First-principles data

Zn(OCN)2 (C2/m) by r2SCAN+rVV10 -> theoretical density 2.91 g cm⁻³, crystal binding energy relative to isolated atoms 5.24 eV atom⁻¹
beta-trimagnesium diarsenide by an optimally tuned hybrid (PBE-based) -> tuned fraction of short-range exact exchange 28.2 %, spread of the WF selected for tuning 3.32 Å²
KLiZnTe2 (I-4m2) by r2SCAN -> theoretical density 4.24 g cm⁻³, energy above the convex hull of competing phases -11 meV atom⁻¹, crystal binding energy relative to isolated atoms 2.70 eV atom⁻¹
hcp rhenium, at 4 GPa by EAM (force field) -> lowest zone-centre optic mode frequency (negative when imaginary) 126.8 cm⁻¹
In4P3As (P-43m), on the lattice of In4P3Sb by LDA (remark: doubtful: the gap is so narrow that the bands may be crossed or inverted) -> computed smallest valence-to-conduction band gap at the same k-point 0.042 eV
magnesium silver antimonide (F-43m) by LDA -> volume 21.9 A^3/atom [lab value: MgAgSb (I-4c2): volume = 22.27 Å³/atom (diffraction)]
B2 AuZn (Pm-3m) by PBE (remark: doubtful) -> Fermi-surface average of vF 16.03 10⁵ m/s
Sc₃RhC₄ (Immm) by r2SCAN+rVV10 -> lowest zone-center optical phonon frequency 187 cm⁻¹, maximum phonon frequency ω_max at the Gamma point (no NAC) 1114 cm⁻¹
HfZrO₂(TeO₃)₂ (P2₁) by HSE06 -> computed bandgap 4.97 eV
MnTcO3 (R32) by r2SCAN+U -> theoretical density 5.88 g cm⁻³
LiZnNiF₆ (Cmmm) by r2SCAN+U -> largest local moment 1.00 μ_B, net magnetization 0.00 T, magnetic energy difference ΔE = E_other − EFM (lowest-energy other order) -2.4 meV per magnetic atom
Pb4TeSe3 (Pm-3m) by PET-OMAD-S (machine-learned potential) -> Debye temperature from elastic wave velocities 171.2 K
GaB₂N₂P (P3m1) by PBEsol -> shear sound speed (polycrystalline) 5.000 km/s, Debye temperature from elastic wave velocities 777.6 K
NbMoB₃ (Cmcm) by PBE -> theoretical density 7.55 g cm⁻³, energy above the convex hull of competing phases -8 meV atom⁻¹, crystal binding energy relative to isolated atoms 7.06 eV atom⁻¹, DOS(EF) 0.35 per eV per atom
RhCu (P3m1) by PBEsol -> lattice constant a 2.632 Å, length of lattice vector c 8.425 Å, theoretical density 10.94 g cm⁻³, nearest-neighbor distance averaged over all atoms 2.561 Å
ordered Ta₀.₅Nb₀.₅C (P-6m2) by PBEsol -> bulk modulus B0 298 GPa